When IrTb6I10 (P-1) is calculated with r²SCAN+rVV10 (remark: 4f levels left out; 4f moments left out), the band gap pressure coefficient is -48.3 meV/GPa, the theoretical slope of E$_g$ versus the natural logarithm of volume is 1.03 eV, the theoretical volume deformation potential of the minimum direct band gap is 0.72 eV, the volume scaling exponent of the magnetic moment is 0.30 and the B is 21.4 GPa. We ran r²SCAN + spin-orbit coupling on K$_2$NaInAs$_2$ (Ibam) (remark: The undoped crystal's own electrons and holes change the coefficient by 10 μV/K or more up to 10¹⁸ per cm³ at 900 K, and the second set's often at heavier doping and lower temperature too. Those values hang on the gap, and on giving electrons and holes the same relaxation time. r2SCAN usually makes a gap too narrow. HSE06 gives these bands a gap of 1.37 eV) and found that its undoped Seebeck coefficient at 900 K is -591 uV/K. When ErCoC$_2$ (Amm2) is calculated with r²SCAN, the colour parameter L* is 66, the CIELAB a* (+ red, − green) is 5, the CIELAB b* is -5 and the CIELAB chroma C* is 7. We ran PET-OMat-S (machine-learned potential) on PdCu$_5$P (P4/mmm) and found that its G$_{Hill}$ is 36.11 GPa, its Young's modulus (Voigt–Reuss–Hill average) is 99.30 GPa, its C11 is 172.6 GPa, its C12 is 104.6 GPa, its C13 is 118.6 GPa and its C33 is 161.9 GPa. When La3Ru8P8 (P4/mmm) is calculated with r²SCAN, the La 5d PDOS at E$_F$ (states/eV/La atom) is 0.49, the La 4f PDOS at E$_F$ (states/eV/La atom) is 0.095, the Ru 4d PDOS at E$_F$ (states/eV/Ru atom) is 0.39 and the P 3p PDOS at E$_F$ (states/eV/P atom) is 0.20. When C20H20Br4I2N4 (P-1) is calculated with r²SCAN+rVV10 shifted to the HSE06 gap, the index of refraction at 589 nm for light polarized 3° from the c-axis is 1.77, the refractive index for 589 nm light polarised at an angle of 19° to the a-axis is 1.89 and the principal refractive index at 589 nm (42° from b) is 2.23. We ran MACE-MPA-0 (machine-learned potential) on In$_3$Ga$_2$Sb$_2$As$_3$ (Cm) and found that its atomic volume is 29.7 Å³/atom. When Ge–Te–S glass (32 at.% Ge, 30 at.% Te and 38 at.% S) is calculated with r²SCAN+rVV10 (remark: a learned potential made the glass), the harmonic vibrational heat capacity per unit mass at 500 K is 0.328 kJ/(kg K) and the harmonic vibrational heat capacity per unit mass at 600 K is 0.331 kJ/(kg K). When KCd2InSe4 (I-42m) (+3% biaxial strain in the (001) plane) is calculated with HSE (remark: doubtful: it relaxed to a cell whose proportions differ from the given one's by over 8%), the wavenumber of the lowest-lying optical phonon at the Brillouin zone centre (negative if imaginary) is 44.89 cm^-1. We ran r²SCAN on Sc$_2$PtAuGa$_4$ (Amm2) and found that its imaginary part of the dielectric constant due to interband transitions at 3 eV is 15 and its imaginary part of the dielectric constant due to interband transitions at 5 eV is 8.6. When ScAuAl (P$\bar{6}$2c) (+1.6% (10$\bar{1}$0) biaxial strain) is calculated with HSE, the theoretical bandgap energy is 0.00 eV. We ran r²SCAN on Sc$_3$Pt$_4$Al$_7$ (C2/m) and found that its optical dielectric constant (real part, 633 nm) is -7.3 and its imaginary dielectric function ε$_2$(633 nm) is 20. When the silicon self-interstitial ($\mathrm{Si_{i}}$) in Bi$_2$Si$_3$O$_9$ (P6$_3$/m) is calculated with r²SCAN with HSE06 band edges, the 0–0 transition energy for hole capture starting from charge state +2 is 2.63 eV and the relaxation energy E$_{rel}$ (hole capture, initial charge +2) is 1.90 eV. We ran HSE on niobium on the lithium site ($\mathrm{Nb_{Li}}$) in Li$_3$NbO$_4$ (P2/c) (crystallographic site 2e, x/a = 0, y/b = 0.09, z/c = 0.25) and found that its trap level E$_t$ − E$_v$ (-2/-4) is 4.87 eV and its trap depth E$_c$ − E$_t$ (-2/-4) is 0.61 eV. When Ba$_4$In$_2$Te$_2$S$_5$ (P4/mbm) (T = 300 K) is calculated with r²SCAN+rVV10, the lattice thermal conductivity along the a axis within a single 100 nm grain is 1.0 W/(m·K), the lattice thermal conductivity κ$_L$ of an individual 100 nm crystallite along the b axis is 1.0 W/(m·K) and the lattice thermal conductivity along the c axis within a single 100 nm grain is 1.1 W/(m·K). Experiment gives unstrained CsO2 (I4/mmm) a volume of 24.55 Å³/atom (diffraction). When tetragonal CsO2 (I4/mmm) (+1.2% biaxial strain in the (001) plane) is calculated with optB88-vdW, the atomic volume is 23.1 Å³/atom. We ran r²SCAN+rVV10 on C$_{17}$H$_{13}$NO$_4$Ti (P2$_1$) and found that its avg. Bader vol. (N) is 12.6 Å3, its avg. Bader vol. (H) is 6.2 Å3, its avg. Bader vol. (Ti) is 8.2 Å3, its avg. Bader vol. (C) is 10.0 Å3 and its avg. Bader vol. (O) is 16.1 Å3. When YCu$_2$Al$_4$ (Pnma) is calculated with r²SCAN, the Y 4d PDOS at E$_F$ (states/eV/Y atom) is 0.57, the Cu 3d PDOS at E$_F$ (states/eV/Cu atom) is 0.058 and the Al 3p PDOS at E$_F$ (states/eV/Al atom) is 0.22. We ran Boltzmann equation in the hybrid HSE06 on Ra2BaNb2O8 (C2/c) (temperature: 300) and found that its avg. phonon linewidth/frequency (300 K, BTE, HSE06) is 21.76 %. We ran HSE on BiGaO3 (R3c) (remark: without LO-TO splitting) and found that its top zone-centre optical mode is 702 cm^-1. When Th$_3$AuC (Cmcm) is calculated with r²SCAN, the per-atom electron population of the occupied Th(6d) states is 2.7, the occupied Th 6d band center relative to the Fermi level is -1.99 eV, the per-atom electron population of the occupied Th(5f) states is 0.5, the occupied Th 5f band center relative to the Fermi level is -1.66 eV, the per-atom electron population of the occupied Au(5d) states is 9.4 and the occupied Au 5d band center relative to the Fermi level is -5.18 eV. We ran SevenNet-0 (machine-learned potential) on LaNiSb$_2$ (P4/nmm) (+0.5% (110) biaxial strain) and found that its strain energy E$_s$ is 0.381 meV/atom and its avg. in-plane stress (+ = tension) is 0.497 GPa. When TiIrAs (P$\bar{6}$2m) is calculated with GGA-PBEsol, the atomic volume is 15.0 Å³/atom. We ran HSE on GdSb (Fm-3m) and found that its theoretical bandgap energy is 0.00 eV. We ran r²SCAN+U on Sr16Fe16O47 (I4/mmm) and found that its theoretical density is 5.51 g/cm³, its energy relative to competing phases is 4 meV/atom and its electronic density of states at the Fermi level N(E$_F$) is 0.09 per eV per atom. We ran r²SCAN+rVV10 on a (001) slab of Bi$_3$Sb$_5$Te$_3$Se$_9$ (P2$_1$/m) and found that its surface energy γ is 0.13 J m⁻². We ran r²SCAN on BaN$_4$ (P$\bar{1}$) and found that its unscreened free-carrier plasma energy ħω_p is 2.61 eV, its lowest principal unscreened plasma frequency is 1.71 eV, its lowest bulk plasmon energy is 3.08 eV, its width Δ(ħω) of the transparency band above the plasmon is 1.55 eV, its negative of the ratio of the real to the imaginary part of the permittivity at 633 nm is 0.91 and its solar absorptance at zero transmittance is 43 %. We ran r²SCAN on ZrPt$_9$Sn$_2$ (P4/mmm) and found that its imaginary part of the dielectric constant due to interband transitions at 3 eV is 20 and its imaginary part of the dielectric constant due to interband transitions at 5 eV is 8.8. We ran r²SCAN+rVV10 on Ba$_3$Lu$_4$O$_9$ (R32) and found that its magnetic moment is 0.00 Bohr magnetons per atom. We ran HSE on a bismuth monovacancy ($\mathrm{V_{Bi}}$) in Bi$_2$MgS$_4$ (C2/m) (Wyckoff site 4i, x = 0.35, y = 0, z = 0.14) and found that its trap level E$_t$ − E$_v$ (+1/-1) is 0.92 eV, its trap depth E$_c$ − E$_t$ (+1/-1) is 1.41 eV, its trap level E$_t$ − E$_v$ (-1/-3) is 1.07 eV and its trap depth E$_c$ − E$_t$ (-1/-3) is 1.26 eV. We ran r²SCAN on Nd$_3$ScO$_6$ (R$\bar{3}$) and found that its ab-plane effective electron mass is 1.4 m_0 and its electron mass parallel to the c-axis is 1.2 m_0. We ran r²SCAN+rVV10 on Mo0.25W0.75Te2 on HfSe2 (remark: unreliable, as it has next to no gap) and found that its binding energy between the layers is 15.58 meV Å⁻², its interlayer separation is 3.668 angstrom and its interface dipole (ID) is -0.135 eV.